The first ionization energy of erbium is 6.11 eV. The first ionization energy of scandium is 6.56 eV.